First-principles data

compound	symmetry	functional	result	experimental value
hexagonal Zr-Co-Au-Al compound Zr<sub>3</sub>Co<sub>2</sub>AuAl<sub>3</sub>	P-62m	DFT (r2SCAN)	closest Au–Al contact distance 2.60 angstrom; closest Co–Al contact distance 2.63 angstrom; closest Zr–Co contact distance 2.77 angstrom	-
monoclinic TiP<sub>3</sub>O<sub>9</sub>	Cc	r2SCAN+U	volume 13 Å^3/atom	volume = 12.60 Å³/atom (298 K, diffraction)
rhombohedral Ag-Ga-Al compound AgGa<sub>2</sub>Al<sub>2</sub>	R-3m	DFT (r2SCAN)	L* value 96; CIE 1976 a* coordinate 0.00; colour coordinate b* 0.00; C*<sub>ab</sub> 0.00	-
P-62m Yb<sub>3</sub>Si<sub>5</sub> (10-10)/P6<sub>4</sub>22 TaSi<sub>2</sub> (0001)	-	r2SCAN+rVV10	work of separation 2.96 J/m2; shortest film–substrate distance 2.43 angstrom; work function difference (film minus the substrate) -0.11 eV	-